compound	symmetry	system	theory	remark	result	experiment
FeAgF4	Pmna	-	r²SCAN+U	-	convex hull distance ΔE_hull 28 meV per atom; ρ_calc 4.91 g/cc	-
Cu3Au-type Pt3Cr	-	-	DFT (r2SCAN)	-	N(E) within ~0.4 eV of EF 1.093 states/eV per atom; spin polarization near the Fermi level 50.18 %; largest local magnetic moment (spin contribution) 3.183 μ_B	ordered moment = 2.88 μB (for Cr, polarized neutron diffraction)
CrV6Si	Pm-3	-	DFT (r2SCAN)	-	dNN(V–V) 2.32 angstrom; dNN(V–Cr) 2.62 angstrom; dNN(V–Si) 2.63 angstrom	-
orthorhombic strontium cerate	-	-	DFT (r2SCAN)	-	ΔE(VB1–VB2) 0.00 eV	-
Y6GeTe3Se2	C2/m	-	DFT (PBEsol)	-	calculated Eg 0.00 eV	-
InCo2Y4Ge4	C2/m	(100) face, terminated by Ge over Y	DFT (r2SCAN)	-	work function φ 3.62 eV	-
BaP8	P-1	electron transport	r²SCAN + SOC	The undoped crystal's own electrons and holes change the coefficient by 10 μV/K or more up to 10¹⁸ per cm³ at 900 K, and the second set's often at heavier doping and lower temperature too. Those values hang on the gap, and on giving electrons and holes the same relaxation time. r2SCAN usually makes a gap too narrow. HSE06 gives these bands a gap of 1.44 eV	max. power factor/τ (T = 300 K) 9.4 ×10¹⁰ W/(m K² s); max. power factor/τ (T = 600 K) 21 ×10¹⁰ W/(m K² s)	-
2H-MoS2	P63/mmc	N on S's site next to Nb on Mo's site	hybrid DFT (HSE06)	-	μ_spin(q = 0) 0 μ_B; μ_spin(q = -1) 1 μ_B; μ_spin(q = -2) 0 μ_B	-
Cu4ZrY3	P4/mmm	-	DFT (r2SCAN)	-	formation energy -0.18 eV/atom	-
SnMnMgS4	Imma	-	DFT (r2SCAN)	-	Mn 3d orbital occupancy per atom 5.3; barycentre of the filled part of the Mn 3d band referenced to the Fermi energy -2.95 eV; Sn 5s orbital occupancy per atom 1.2; barycentre of the filled part of the Sn 5s band referenced to the Fermi energy -9.02 eV; Sn 5p orbital occupancy per atom 2.0; S 3p orbital occupancy per atom 5.0	-
CsNaFeO3	Cmcm	-	r²SCAN+U shifted to the HSE06 gap	-	calculated blueshift of the absorption onset from the bandgap 0.00 eV; threshold energy for direct absorption of 10 per micrometer 2.17 eV; maximum theoretical PV efficiency for a 0.5-micrometer-thick absorber (direct absorption only) 27.5 %	-
Sn5SSe3Te	R3m	-	DFT (r2SCAN)	-	calculated min. direct gap 0.298 eV	-
NpGdBa2O6	Fm-3m	-	DFT (r2SCAN)	-	convex hull distance ΔE_hull 0.0 meV per atom; crystal binding energy relative to isolated atoms 6.34 eV/atom; ρ_calc 7.51 g/cc	-
As2Se2S	C2/m	-	r²SCAN and r²SCAN+rVV10	-	high-frequency dielectric constant 14.4; ionic permittivity 59.6; real part of the refractive index 3.80; n_max − n_min 1.295; below-gap reflectance 0.340; αe 23.1 Å³ per formula unit	As2Se2S (amorphous): refractive index = 2.7 (at 1550 nm)
ordered Hf0.875Ti0.125O2	P-1	-	r²SCAN + SOC	-	valence-band spin splitting Δv 0.00 meV; spin-splitting parameter α of the valence band 0.00 eV Å; conduction-electron spin splitting 0.00 meV; SOC-induced spin-splitting parameter α (conduction band) 0.00 eV Å	-
CsYGeCl6	P312	-	r²SCAN+rVV10	-	bulk modulus B 12.8 GPa	-
LiCuScF6	P42nm	-	DFT (r2SCAN)	-	formation energy -3.18 eV/atom	-
Fe5SrAs3	Cmcm	-	DFT (r2SCAN)	-	mean atomic volume 16.6 Å^3/atom	-
CrAg3O4Cl	P4/nmm	-	DFT (r2SCAN)	-	electric field gradient Vzz at Cr -1.80 ×10²¹ V/m²; η of the EFG at Cr 0.00; modulus of the chromium nuclear quadrupole coupling e²Qq/h 6.51 MHz; maximum chromium nuclear quadrupole resonance (NQR) frequency 3.26 MHz; electric field gradient Vzz at Cl 0.36 ×10²¹ V/m²; η of the EFG at Cl 0.00	-
MgRbCs2I5	Immm	-	hybrid DFT (HSE06)	-	calculated Eg 4.04 eV	-
Zr3SiO8	I-42m	point defect Ni_Zr, site 4d at 0 0.5 0.25, in the growth that favours it most	r²SCAN with HSE06 band edges	-	E_f(q = -1, EF = E_VBM) 4.11 eV; E_f(q = -2, EF = E_VBM) 6.17 eV; E_f(q = -3, EF = E_VBM) 11.54 eV	-
P213 PtAl(110)/F-43m ZnTe(110)	-	-	r²SCAN+rVV10	-	minimum atom–atom distance between film and substrate 2.48 angstrom; dipole potential step across the interface 0.39 eV	-
BaIrAl9	P63/mmc	-	DFT (r2SCAN)	-	shear modulus 39.4 GPa; E 101 GPa; negative ratio of transverse to axial strain 0.29; ρ_calc 4.56 g/cc; bulk modulus B 76.2 GPa; Ranganathan–Ostoja-Starzewski anisotropy index 1.1	-
Ga2Ni4La3	C2/m	-	DFT (r2SCAN)	-	rate of change of the top mode's frequency with pressure 4.2 cm-1/GPa; mode Grüneisen parameter γ of the highest optical phonon 1.43; minimum of −∂ln ωi/∂ln V over modes with ωi ≥ 50 cm-1 0.8; B 85 GPa	-